DFT results

When GaAs grown in a hydrogen ambient (10^−1 bar, 600 °C, anion share 0.33) with Zn at a doping level of 10^18.8 cm⁻³ and given a post-growth anneal at 475 °C is calculated with VASP (PBEsol with hybrid band edges) (remark: in holes, at the solubility limit), the log10 doping limit (cm⁻³) is 19.14.
We ran HSE06@PBE on wurtzite ZnS (P63mc) (at 2.5 GPa) and found that its calculated VBM–CBM gap is 3.62 eV. In the lab, ZnS (2H, P63mc) at ambient pressure shows a band gap of 3.91 eV (2 K, gap at Gamma).
We ran r²SCAN+rVV10 on ordered Sn0.2Ge0.8Te (R3m) and found that its density ρ is 6.20 g/cm^3 and its energy of cohesion is 3.31 eV/atom.
We ran PBEsol on diamond-cubic Ge (Fd-3m) and found that its length of lattice vector a is 5.672 Å, its density ρ is 5.289 g/cm^3, its average nearest-neighbor distance is 2.456 Å and its average distance from Ge to its 4 nearest neighbors is 2.456 Å. Experimentally, it has a = 5.657 Å (diamond, 300 K) and a density of 5.36 g/cm³ (diamond, 293 K).
When AgZn2GaSe4 (I-4) is calculated with r2SCAN, the atomic volume is 23.8 Å3/atom.
When ordered Hg0.5Zn0.5S0.5Se0.5 (Pmm2) is calculated with GW (G0W0 from PBE), the calculated VBM–CBM gap is 0.70 eV.
We ran PBE on MnS3 (P21/m) and found that its magnetic moment per atom is 0.00 μB per atom.
We ran r2SCAN on LiPdH (P213) and found that its density ρ is 6.33 g/cm^3, its decomposition energy (negative if stable) is 20 meV atom⁻¹ and its energy of cohesion is 3.07 eV/atom.
When TaTeBr3 (P2/c) is calculated with HSE06, the calculated VBM–CBM gap is 1.67 eV.
When UO2Cl (Pmma) is calculated with r²SCAN+rVV10, the E_form is -3.09 eV/atom. In the lab, UO2Cl (phase not stated) shows a formation enthalpy of -1169.4 kJ/mol (298 K).
We ran r²SCAN+rVV10 on NiPdSb2 (P-3m1) and found that its atomic volume is 18.6 Å3/atom.
We ran PBEsol on Ni2AgSi (Fm-3m) and found that its lowest zone-center optical phonon frequency (negative if imaginary) is 175.2 1/cm.
We ran PBEsol+U on ordered Cd0.5Zn0.5Al1.5Ga0.5O4 (R3m) and found that its CBM effective mass is 0.30 m_e.
When NdCd2 (Fd-3m) is calculated with PBE, the density ρ is 7.97 g/cm^3, the decomposition energy (negative if stable) is 43 meV atom⁻¹ and the density of states at the Fermi level is 0.81 per eV per atom.
When β-PbF2 (at 10 GPa) is calculated with PBEsol (remark: without LO-TO splitting), the top zone-centre optical mode is 296 1/cm. Measurements on PbF2 (Fm-3m) at ambient pressure find a highest zone-centre phonon of 257 cm⁻¹ (300 K, Raman scattering).
When GaTeI (P3m1) is calculated with HSE06, the calculated direct band gap is 1.70 eV.
We ran r²SCAN+rVV10 on KNbCl6 (P21) and found that its magnetic moment per atom is 0.00 μB per atom.
When CaSn3GeTe5 (Cm) is calculated with HSE06, the calculated VBM–CBM gap is 0.71 eV.
We ran r²SCAN+rVV10 on Sr3CeS7 (Imm2) and found that its atomic volume is 25.0 Å3/atom.
When Cu2MgS2 (P41212) is calculated with r2SCAN, the density ρ is 3.50 g/cm^3, the decomposition energy (negative if stable) is 80 meV atom⁻¹ and the energy of cohesion is 3.81 eV/atom.
When ordered Ga0.5Al0.5N (Cm) is calculated with PBE, the length of lattice vector a is 11.66 Å, the unit-cell parameter b is 3.175 Å, the lattice parameter c is 5.494 Å, the density ρ is 4.618 g/cm^3, the average nearest-neighbor distance is 1.920 Å and the lattice angle β of the conventional cell is 118.1 deg.
We ran HSE06 on Na2NiO2 (I4/mmm) and found that its calculated direct band gap is 3.46 eV.
When YGa2 (P6/mmm) (ε_biax = -2.25% in the (11-20) plane) is calculated with optB86b-vdW, the average Fermi velocity is 6.156 10⁵ m/s.
We ran HSE06 on marcasite-type RuAs2 (Pnnm) and found that its calculated VBM–CBM gap is 1.08 eV. In experiments on it, the optical gap is 0.8 eV (300 K, direct, approximate).
When ordered Hg0.5Zn0.5S (P3m1) is calculated with PBEsol, the lowest zone-center optical phonon frequency (negative if imaginary) is 37.04 1/cm.
When LuSc(BO3)2 (R-3) is calculated with PBE, the calculated direct band gap is 4.41 eV.
We ran r2SCAN on Li2MgTl (Fm-3m) and found that its magnetic moment per atom is 0.00 μB per atom.
We ran r²SCAN+rVV10 on ThRh3B (Pm-3m) and found that its calculated VBM–CBM gap is 0.00 eV.
We ran HSE06 on NaCdP (P4/nmm) and found that its E_form is -0.36 eV/atom.
We ran HSE06 on Li2ZrWO6 (R3) and found that its calculated VBM–CBM gap is 4.73 eV.
We ran PBEsol on marcasite-type FeSe2 (Pnnm) and found that its lowest zone-center optical phonon frequency (negative if imaginary) is 149.4 1/cm, its Tr(κ_L)/3 at 300 K is 29.92 W/(m K) and its isotopically pure lattice thermal conductivity κ_pure at 300 K, averaged over x, y and z is 35.52 W/(m K). Experiment gives it a thermal conductivity of 7.96 W/(m K) (polycrystal, 99.7% dense, 300 K, less the electrons' part, laser flash).
We ran PBE on CuGaSiO4 (Cc) and found that its atomic volume is 11.8 Å3/atom.